formula, space group, system, experiment, method, result
ZnAl2Se4, I-4, -, -, PET-OMAD-S (machine-learned potential), lowest zone-centre optic mode frequency (negative when imaginary) 79.46 cm^-1; average linear thermal expansion coefficient at 300 K 9.085 ppm/°C; mode-averaged Grüneisen parameter at T = 300 K 0.697; constant-pressure heat capacity at 300 K 160.72 J/(mol K); standard entropy at 298.15 K 231.49 J/(mol K)
wurtzite MgTe, -, -, -, PBEsol, lowest zone-centre optic mode frequency (negative when imaginary) 36.28 cm^-1; average linear thermal expansion coefficient at 300 K 3.142 ppm/°C; in-plane (⊥ c) coefficient of linear thermal expansion at 300 K 4.345 ppm/°C; c-axis coefficient of thermal expansion (CTE) at 300 K 0.735 ppm/°C; mode-averaged Grüneisen parameter at T = 300 K 0.293; constant-pressure heat capacity at 300 K 47.02 J/(mol K)
ε-HfH2, I4/mmm, -, -, PET-OMAD-S (machine-learned potential), lowest zone-centre optic mode frequency (negative when imaginary) 1101 cm^-1; average linear thermal expansion coefficient at 300 K 4.613 ppm/°C; mode-averaged Grüneisen parameter at T = 300 K 1.085; constant-pressure heat capacity at 300 K 30.06 J/(mol K); standard entropy at 298.15 K 42.09 J/(mol K)
LiPd, P-6m2, -, -, PBEsol, lowest zone-centre optic mode frequency (negative when imaginary) 191.7 cm^-1; average linear thermal expansion coefficient at 300 K 14.72 ppm/°C; in-plane (⊥ c) coefficient of linear thermal expansion at 300 K 12.28 ppm/°C; c-axis coefficient of thermal expansion (CTE) at 300 K 19.60 ppm/°C; mode-averaged Grüneisen parameter at T = 300 K 1.455; constant-pressure heat capacity at 300 K 45.10 J/(mol K)
hcp Re, P63/mmc, -, "linear thermal expansion coefficient = 6.7 10⁻⁶/K (hcp, 293 K), linear thermal expansion coefficient = 6.7 10⁻⁶/K (hcp (A3), in the basal plane, 293 to 773 K), linear thermal expansion coefficient = 6.25 10⁻⁶/K (along c, 293 to 1200 K), Grüneisen parameter = 2.44, heat capacity = 25.3 J/(mol K) (300 K)", PET-OMAD-S (machine-learned potential), lowest zone-centre optic mode frequency (negative when imaginary) 113.8 cm^-1; average linear thermal expansion coefficient at 300 K 6.848 ppm/°C; in-plane (⊥ c) coefficient of linear thermal expansion at 300 K 4.380 ppm/°C; c-axis coefficient of thermal expansion (CTE) at 300 K 11.78 ppm/°C; mode-averaged Grüneisen parameter at T = 300 K 2.474; constant-pressure heat capacity at 300 K 24.47 J/(mol K)
B20 PtAl, -, at 5 GPa, -, PET-OMAD-S (machine-learned potential), lowest zone-centre optic mode frequency (negative when imaginary) 97.43 cm^-1; average linear thermal expansion coefficient at 300 K 9.296 ppm/°C; mode-averaged Grüneisen parameter at T = 300 K 2.175; constant-pressure heat capacity at 300 K 45.98 J/(mol K); standard entropy at 298.15 K 60.38 J/(mol K)
matlockite-type BaFCl, P4/nmm, at 1.5 GPa, -, PET-OMAD-S (machine-learned potential), lowest zone-centre optic mode frequency (negative when imaginary) 79.02 cm^-1; average linear thermal expansion coefficient at 300 K 22.20 ppm/°C; in-plane (⊥ c) coefficient of linear thermal expansion at 300 K 22.98 ppm/°C; c-axis coefficient of thermal expansion (CTE) at 300 K 20.65 ppm/°C; mode-averaged Grüneisen parameter at T = 300 K 1.969; constant-pressure heat capacity at 300 K 73.50 J/(mol K)
alpha-LiAlO2, R-3m, -, "heat capacity = 67.83 J/(mol K) (α, 298.15 K); LiAlO2 (phase not stated): linear thermal expansion coefficient = 12.42 10⁻⁶/K (298 to 1273 K), linear thermal expansion coefficient = 12 10⁻⁶/K; LiAlO2 (γ, P41212): linear thermal expansion coefficient = 15 10⁻⁶/K (single crystal, along c)", PBEsol, lowest zone-centre optic mode frequency (negative when imaginary) 256.7 cm^-1; average linear thermal expansion coefficient at 300 K 12.03 ppm/°C; in-plane (⊥ c) coefficient of linear thermal expansion at 300 K 9.510 ppm/°C; c-axis coefficient of thermal expansion (CTE) at 300 K 17.07 ppm/°C; mode-averaged Grüneisen parameter at T = 300 K 1.471; constant-pressure heat capacity at 300 K 69.40 J/(mol K)
Ga4As3Sb, I-42m, -, -, PET-OMAD-S (machine-learned potential), lowest zone-centre optic mode frequency (negative when imaginary) 71.68 cm^-1; average linear thermal expansion coefficient at 300 K 5.952 ppm/°C; mode-averaged Grüneisen parameter at T = 300 K 0.657; constant-pressure heat capacity at 300 K 188.32 J/(mol K); standard entropy at 298.15 K 278.40 J/(mol K)
A15 Ti3Pt, -, -, -, PET-OMAD-S (machine-learned potential), lowest zone-centre optic mode frequency (negative when imaginary) 121.7 cm^-1; average linear thermal expansion coefficient at 300 K 9.310 ppm/°C; mode-averaged Grüneisen parameter at T = 300 K 1.685; constant-pressure heat capacity at 300 K 94.48 J/(mol K); standard entropy at 298.15 K 122.40 J/(mol K)
hcp Mg, P63/mmc, -, "linear thermal expansion coefficient = 26 10⁻⁶/K (hcp, 273 to 373 K), linear thermal expansion coefficient = 25 10⁻⁶/K (single crystal, in the basal plane), linear thermal expansion coefficient = 26 10⁻⁶/K (along c, 293 K), Grüneisen parameter = 1.42, heat capacity = 25 J/(mol K) (300 K)", PET-OMAD-S (machine-learned potential), lowest zone-centre optic mode frequency (negative when imaginary) 127.1 cm^-1; average linear thermal expansion coefficient at 300 K 27.09 ppm/°C; in-plane (⊥ c) coefficient of linear thermal expansion at 300 K 27.73 ppm/°C; c-axis coefficient of thermal expansion (CTE) at 300 K 25.81 ppm/°C; mode-averaged Grüneisen parameter at T = 300 K 1.657; constant-pressure heat capacity at 300 K 24.44 J/(mol K)
Ga2NP, P3m1, -, -, PET-OMAD-S (machine-learned potential), lowest zone-centre optic mode frequency (negative when imaginary) 91.36 cm^-1; average linear thermal expansion coefficient at 300 K 5.225 ppm/°C; in-plane (⊥ c) coefficient of linear thermal expansion at 300 K 1.522 ppm/°C; c-axis coefficient of thermal expansion (CTE) at 300 K 12.63 ppm/°C; mode-averaged Grüneisen parameter at T = 300 K 0.763; constant-pressure heat capacity at 300 K 82.72 J/(mol K)
WSi, P-6m2, -, -, PBEsol, lowest zone-centre optic mode frequency (negative when imaginary) 329.8 cm^-1; average linear thermal expansion coefficient at 300 K 4.380 ppm/°C; in-plane (⊥ c) coefficient of linear thermal expansion at 300 K 0.918 ppm/°C; c-axis coefficient of thermal expansion (CTE) at 300 K 11.31 ppm/°C; mode-averaged Grüneisen parameter at T = 300 K 1.197; constant-pressure heat capacity at 300 K 43.90 J/(mol K)
NbW2, I4/mmm, -, -, PET-OMAD-S (machine-learned potential), lowest zone-centre optic mode frequency (negative when imaginary) 148.4 cm^-1; average linear thermal expansion coefficient at 300 K 5.150 ppm/°C; in-plane (⊥ c) coefficient of linear thermal expansion at 300 K 5.463 ppm/°C; c-axis coefficient of thermal expansion (CTE) at 300 K 4.523 ppm/°C; mode-averaged Grüneisen parameter at T = 300 K 1.551; constant-pressure heat capacity at 300 K 71.31 J/(mol K)
CdZn2S2Te, P3m1, -, -, PET-OMAD-S (machine-learned potential), lowest zone-centre optic mode frequency (negative when imaginary) 42.16 cm^-1; average linear thermal expansion coefficient at 300 K 5.304 ppm/°C; in-plane (⊥ c) coefficient of linear thermal expansion at 300 K 4.053 ppm/°C; c-axis coefficient of thermal expansion (CTE) at 300 K 7.807 ppm/°C; mode-averaged Grüneisen parameter at T = 300 K 0.580; constant-pressure heat capacity at 300 K 140.58 J/(mol K)
LiPtAl2, Fm-3m, -, -, PET-OMAD-S (machine-learned potential), lowest zone-centre optic mode frequency (negative when imaginary) 191.5 cm^-1; average linear thermal expansion coefficient at 300 K 12.33 ppm/°C; mode-averaged Grüneisen parameter at T = 300 K 1.714; constant-pressure heat capacity at 300 K 88.08 J/(mol K); standard entropy at 298.15 K 101.92 J/(mol K)
AgAl, P-3m1, -, -, PET-OMAD-S (machine-learned potential), lowest zone-centre optic mode frequency (negative when imaginary) 49.50 cm^-1; average linear thermal expansion coefficient at 300 K 23.56 ppm/°C; in-plane (⊥ c) coefficient of linear thermal expansion at 300 K 38.90 ppm/°C; c-axis coefficient of thermal expansion (CTE) at 300 K -7.132 ppm/°C; mode-averaged Grüneisen parameter at T = 300 K 2.907; constant-pressure heat capacity at 300 K 50.04 J/(mol K)
PbCdSe2, R-3m, -, -, PBEsol, lowest zone-centre optic mode frequency (negative when imaginary) 62.41 cm^-1; average linear thermal expansion coefficient at 300 K 18.30 ppm/°C; mode-averaged Grüneisen parameter at T = 300 K 2.131; constant-pressure heat capacity at 300 K 101.36 J/(mol K); standard entropy at 298.15 K 190.40 J/(mol K)
tetragonal NiZn, -, -, -, PBEsol, lowest zone-centre optic mode frequency (negative when imaginary) 224.7 cm^-1; average linear thermal expansion coefficient at 300 K 12.95 ppm/°C; mode-averaged Grüneisen parameter at T = 300 K 1.974; constant-pressure heat capacity at 300 K 48.08 J/(mol K); standard entropy at 298.15 K 60.80 J/(mol K)
Heusler LiRhGa2, -, -, -, PBEsol, lowest zone-centre optic mode frequency (negative when imaginary) 165.3 cm^-1; average linear thermal expansion coefficient at 300 K 14.75 ppm/°C; mode-averaged Grüneisen parameter at T = 300 K 1.917; constant-pressure heat capacity at 300 K 93.96 J/(mol K); standard entropy at 298.15 K 127.72 J/(mol K)
BaO, P6_3/mmc, -, "BaO (B1, Fm-3m): linear thermal expansion coefficient = 17.8 10⁻⁶/K (293 to 1148 K); BaO (Fm-3m): linear thermal expansion coefficient = 17.8 10⁻⁶/K (mean), heat capacity = 11.34 cal/(mol K) (298 K); BaO (rock salt, Fm-3m): Grüneisen parameter = 1.631 (298 K)", PBEsol, lowest zone-centre optic mode frequency (negative when imaginary) 75.40 cm^-1; average linear thermal expansion coefficient at 300 K 9.619 ppm/°C; in-plane (⊥ c) coefficient of linear thermal expansion at 300 K 5.339 ppm/°C; c-axis coefficient of thermal expansion (CTE) at 300 K 18.18 ppm/°C; mode-averaged Grüneisen parameter at T = 300 K 1.135; constant-pressure heat capacity at 300 K 46.80 J/(mol K)
InGa2As3, I-4m2, -, -, PET-OMAD-S (machine-learned potential), lowest zone-centre optic mode frequency (negative when imaginary) 52.18 cm^-1; average linear thermal expansion coefficient at 300 K 6.167 ppm/°C; mode-averaged Grüneisen parameter at T = 300 K 0.694; constant-pressure heat capacity at 300 K 141.78 J/(mol K); standard entropy at 298.15 K 216.06 J/(mol K)
MgSiO3 ilmenite, -, -, "linear thermal expansion coefficient = 8.13 10⁻⁶/K (298 to 876 K, X-ray cell volumes), linear thermal expansion coefficient = 10 10⁻⁶/K (ilmenite, along c, 298 to 876 K), heat capacity = 78 J/(mol K) (ilmenite, 300 K); MgSiO3 (enstatite, Pbca): Grüneisen parameter = 1.23 (300 K)", PBEsol, lowest zone-centre optic mode frequency (negative when imaginary) 282.5 cm^-1; average linear thermal expansion coefficient at 300 K 6.562 ppm/°C; in-plane (⊥ c) coefficient of linear thermal expansion at 300 K 5.618 ppm/°C; c-axis coefficient of thermal expansion (CTE) at 300 K 8.449 ppm/°C; mode-averaged Grüneisen parameter at T = 300 K 1.308; constant-pressure heat capacity at 300 K 80.50 J/(mol K)
Li2RhAl, F-43m, -, -, PET-OMAD-S (machine-learned potential), lowest zone-centre optic mode frequency (negative when imaginary) 234.5 cm^-1; average linear thermal expansion coefficient at 300 K 13.60 ppm/°C; mode-averaged Grüneisen parameter at T = 300 K 1.291; constant-pressure heat capacity at 300 K 85.44 J/(mol K); standard entropy at 298.15 K 91.92 J/(mol K)